r2SCAN predicts that Hf2Ti3C4 in #12 has a ⟨q_Bader⟩(Hf) of 1.50 e, a ⟨q_Bader⟩(Ti) of 1.68 e and a ⟨q_Bader⟩(C) of -2.01 e.

HSEsol predicts that Y5Ag in P4/mmm has an average DOS within approximately ±0.2 eV of the Fermi level of 1.279 states/eV per atom.

the RPA on a second structure type (on r2SCAN's orbitals) gives MgPo (magnesium polonide) in #216 (type: rock salt) a RPA relative energy of the rock-salt structure of 38 meV/atom and an abs(E_RPA − E_RPA(rock salt)) of 38 meV/atom.

r2SCAN gives Ni31Si12 in #150 a shortest Ni–Si distance of 2.22 Å and a shortest Ni–Ni bond length of 2.36 Å.

r2SCAN+rVV10 gives CsCuZrTeS2 in Cmcm a DOS(EF) (with SOC) of 0.05 per eV per atom.

PBEsol+DMFT predicts that LaCo3Al2 in #191 has a largest paramagnetic-state d-shell local moment at long times of 0.354 Bohr magnetons, a max. instantaneous d moment of 1.427 Bohr magnetons and a m*/m_band of 1.664.

r2SCAN gives Rb3In(IO3)6 in P-1 a 5p-projected electron count per I site in the occupied bands of 2.2, a barycentre of the filled part of the I 5p band referenced to the valence band edge Ev of -5.09 eV, a 2p-projected electron count per O site in the occupied bands of 5.0 and a barycentre of the filled part of the O 2p band referenced to the valence band edge Ev of -2.36 eV.

r2SCAN predicts that Hf2TaBi in #123 has a calculated fundamental gap including spin–orbit effects of 0.00 eV.

PBEsol gives Ba2Bi2S7 in #74 a V/N of 28 Å³ per atom.

r2SCAN+U+rVV10 shifted to the HSE06 gap gives Ni2MnCl6 in C2/m a refractive index at 589 nm for light polarized at 29° to a of 1.87, a n(589 nm) at 44° from c of 1.94 and a b-axis refractive index at 589 nm of 1.94.

optB88-vdW predicts that a H(i)[0] center in Ti3CuZn2 in #123 (pure-element reservoirs, 24-atom supercell) (remark: doubtful: it includes the strain energy of another functional's geometry) has an E_form of -0.5 eV.

r2SCAN+rVV10 gives UReO6 in #14 a volumetric mass density of 6.96 g/cc, an E_hull (compound itself excluded from the hull) of 32 meV/atom and an energy of cohesion of 6.36 eV/atom.

r2SCAN gives Mg2WFe in #129 a volumetric mass density of 6.70 g/cc, an E_hull (compound itself excluded from the hull) of 116 meV/atom, an energy of cohesion of 3.90 eV/atom and a density of states at the Fermi level of 0.73 per eV per atom.

r2SCAN gives a v(B)[0] center in CoB (cobalt monoboride) in #62 (boron-rich environment) a formation energy before geometry optimization of 1.80 eV and a change in net magnetisation of 0.1 Bohr magnetons.

r2SCAN predicts that Cu4CoGe2S7 in #5 has a stiffness matrix element C44 of 53.1 GPa, a stiffness matrix element C55 of 33.6 GPa, a stiffness matrix element C66 of 53.2 GPa, a stiffness matrix element C15 of -13.7 GPa, a stiffness matrix element C25 of -1.4 GPa and a stiffness matrix element C35 of 12.0 GPa.

r2SCAN predicts that FePd3 in #44 has a formation energy from the elements of -0.1 eV/atom. Experimentally, FePd3 (Pm-3m) has a formation enthalpy of -63.99 kJ/mol (high-temperature direct synthesis calorimetry).

LDA gives Li2CdSnBr6 in #146 (remark: doubtful: it includes the strain energy of another functional's geometry) a formation energy from the elements of -1.3 eV/atom.

r2SCAN shifted to the HSE06 gap predicts that KBaNpO4 in #107 has a no(589 nm) of 1.90 and a refractive index nc at 589 nm of 1.97.

r2SCAN predicts that Ni45P23Si18Cu14 glass (remark: a learned potential made the glass; this method failed its lab check) has a κ_tot(300 K) of 4.63 W/(m K), an electronic part of the thermal conductivity (κel) at 300 K of 3.99 W/(m K) and a lattice thermal conductivity κL at 300 K of 0.63 W/(m K).

r2SCAN+rVV10 shifted to the HSE06 gap gives TlPdBr3 in C2/c a n(589 nm) at 44° from c of 2.40, a b-axis refractive index at 589 nm of 2.51 and a refractive index at 589 nm for light polarized at 44° to a of 2.81.

BEEF-vdW predicts that FeMn4Ni4 in #139 (remark: not the ground state; doubtful) has an average DOS within approximately ±0.4 eV of the Fermi level of 1.249 states/eV per atom, a DOS spin polarization near EF of 8.29 % and a maximum local spin moment of 2.130 Bohr magnetons.

r2SCAN gives Sn2HfSiO8 in #12 a ⟨d⟩ from the Hf site to its 6 NNs of 2.084 Å.

HSE06 with spin–orbit coupling predicts that YAg3Te3 in #148 has an intrinsic charge-carrier density (ni, 900 K) of 6.9e+15 cm⁻³.

MACE-MPA-0+D3(BJ) (machine-learned potential) gives KLiCd3O4 in #8 (remark: without LO-TO splitting) a highest optical phonon frequency at Γ of 498 1/cm.